At the r2SCAN+rVV10 level, monoclinic HNO3 (P21/c) shows a computed direct band gap of 4.42 eV.

At the HSE06 level, orthorhombic Co2Ge3O8 (Pmn21) shows a computed direct band gap of 3.57 eV and a computed band gap including spin-orbit coupling of 3.57 eV.

According to HSE06, KTP-type KSnO5P has a computed direct band gap of 5.19 eV, a computed band gap including spin-orbit coupling of 5.19 eV and a computed min. direct gap (incl. SOC) of 5.19 eV.

At the HSE06 level, monoclinic SrP2 (P21/c) shows a computed direct band gap of 1.64 eV. Experimentally, it has a smallest direct gap of 1.5 eV (UV-vis spectroscopy).

At the HSE06 level, monoclinic Ba3Sb2P4O16 (C2/c) shows a computed direct band gap of 5.52 eV, a computed band gap including spin-orbit coupling of 5.41 eV and a computed min. direct gap (incl. SOC) of 5.47 eV.

At the HSE06+D3 level, Y2TeS2 (Immm) shows a computed direct band gap of 2.79 eV, a computed band gap including spin-orbit coupling of 2.36 eV, a crystal density of 4.27 g cm⁻³ and an E_compound − E_competing phases of 80 meV per atom.

At the HSE06 level, cubic LaSr3P3 (P213) shows a computed direct band gap of 1.83 eV and a computed band gap including spin-orbit coupling of 1.81 eV.

At the HSE06 level, monoclinic Ba2KP5O15 (Pc) shows a computed direct band gap of 7.19 eV and a computed band gap including spin-orbit coupling of 7.14 eV.

At the HSE06 level, ScNbO4 (I41md) shows a computed direct band gap of 4.46 eV, a crystal density of 4.73 g cm⁻³ and an E_compound − E_competing phases of 36 meV per atom. In experiments on ScNbO4 (monoclinic wolframite-type, P2/c), the band gap is 4.8 eV (powder, UV-vis diffuse reflectance).

At the HSE06 level, monoclinic ScCe2Na3S6 (C2/m) shows a computed direct band gap of 2.78 eV.

According to HSE06, triclinic C26H30Cl2F2N4O2Pd (P-1) has a computed direct band gap of 3.92 eV and a computed band gap including spin-orbit coupling of 3.85 eV.

According to HSE06, orthorhombic AlB2N3 (Imm2) has a computed direct band gap of 4.69 eV, a crystal density of 3.49 g cm⁻³ and an E_compound − E_competing phases of 274 meV per atom.